Calculated properties

Dy2Ru3Ge5 (Ibam) was studied in r2SCAN, where its cell volume per atom equals 17.4 Å³ per atom. Experimentally, Dy2Ru3Ge5 (P4/mnc) has a volume of 17.01 Å³/atom (298 K, diffraction). Within r2SCAN, CaY2Pd (Cmcm) is found to have a g(E_F) of 0.87 per eV per atom. Within r2SCAN with HSE06 band edges, a calcium-on-titanium antisite defect (CaTi) in CaTiTeO6 (P312) (remark: further charges may be stable) is found to have an emission FWHM at 300 K for electron capture in charge state -1 of 0.72 eV. Mg2HfTiO6 (R3) was studied in HISS, where its direction-averaged hole mass m_h (harmonic mean) equals 4.512 mₑ, its G_VRH equals 106.8 GPa, its aggregate Young's modulus Y (VRH) equals 270.4 GPa, its highest phonon frequency at q = 0 for the cell used in the calculation equals 808.2 1/cm, its ΔE_mix vs. R3c MgTiO3 and R3c MgHfO3 equals 14.62 meV atom⁻¹ and its ν_H equals 0.267. Electrons in BaS (Pm-3m) was studied in r2SCAN with spin–orbit coupling, where its S at carrier concentration 1e+18 cm⁻³ and T = 900 K equals -619 uV/K, its S at carrier concentration 1e+19 cm⁻³ and T = 900 K equals -421 uV/K, its S at carrier concentration 1e+20 cm⁻³ and T = 900 K equals -230 uV/K and its S at carrier concentration 1e+21 cm⁻³ and T = 900 K equals -81 uV/K. Nickel on the zinc site (NiZn) in ZnAlON (Pmc21) (in equilibrium with the host's decomposition products) was studied in r2SCAN with HSE06 band edges (remark: further charges may be stable), where its defect formation energy with E_F halfway between the VBM and CBM equals 2.66 eV. Ru2VO4F2 (Pmn21) was studied in r2SCAN+U, where its calculated density equals 5.94 g/cm³, its decomposition energy (negative if stable) equals 78 meV atom⁻¹ and its electronic DOS g(E_F) equals 0.34 per eV per atom. HfAu5(100) surface (C2/m) (t_film = 4.4 Å) was studied in HSE06 (remark: doubtful: it includes the strain energy of another functional's geometry), where its surface energy equals 1.01 J m-2. Within r2SCAN with HSE06 band edges, nitrogen on the oxygen site (NO) in Ba4RhSbO8 (Cmmm) (crystallographic site 8o, (x, y, z) = (0.25, 0, 0.26)) is found to have an E_ZPL (hole capture, initial charge -1) of 1.60 eV, a relaxation energy for hole capture in charge state -1 of 0.57 eV, a mean phonon energy of the q → q + 1 hole-capture transition with q = -1 of 56 meV, a lower bound on the electron–phonon coupling strength (Huang–Rhys S) for hole capture at defect charge -1 of 10.3, a classical barrier for nonradiative hole capture in charge state -1 of 0.46 eV and an emission peak energy for radiative hole capture in charge state -1 of 1.03 eV. Within r2SCAN, InGa3Sn3 (R-3) is found to have a heat of formation of 0.14 eV/atom. Within r2SCAN, Er2Ti2O5S2 (I4/mmm) (remark: 4f levels left out) is found to have an E above hull of 0.0 meV atom⁻¹ and a calculated density of 5.96 g/cm³. NaLaPd2In4 (Amm2) was studied in r2SCAN, where its unscreened plasma energy of the conduction electrons equals 3.64 eV, its smallest eigenvalue of the unscreened plasma frequency tensor equals 3.44 eV, its lowest volume plasmon energy E_p equals 11.59 eV, its plasmonic quality factor −ε_1/ε_2 at 633 nm equals 0.15, its solar energy absorption of an opaque layer equals 40 % and its visible light transmittance of a 10 nm film equals 26 %. Ba3(BO3)(PO4) (P63mc) was studied in r2SCAN (remark: signs depend on the cell's orientation), where its ionic contribution to the Pockels coefficient r13 equals -1.04 pm/V, its ionic contribution to the Pockels coefficient r33 equals 0.37 pm/V and its ionic contribution to the Pockels coefficient r51 equals 0.03 pm/V. omeiite (OsAs2) (Pnnm) was studied in r2SCAN, where its phonon cutoff frequency equals 322 1/cm, its centroid of the phonon DOS equals 201 1/cm, its Debye temperature Θ_D based on the mean phonon frequency ⟨ω⟩ equals 385 K, its widest phononic band gap equals 0 1/cm, its E_ZPE equals 37.4 meV atom⁻¹ and its c_V(298 K) equals 0.202 J/(g K). Within r2SCAN, Sr2SmSbO6 (P21/c) (temperature: 600 K) is found to have a median mean free path of heat carriers of 11 nm, a median group velocity v_g of the heat carriers of 2.9 km s⁻¹ and a median lifetime of the phonons responsible for heat conduction of 3.5 ps. Within PBEsol, SrMg2Ti2O7 (Imm2) (pressurized to 12 GPa) is found to have a cell volume per atom of 10.2 Å³ per atom.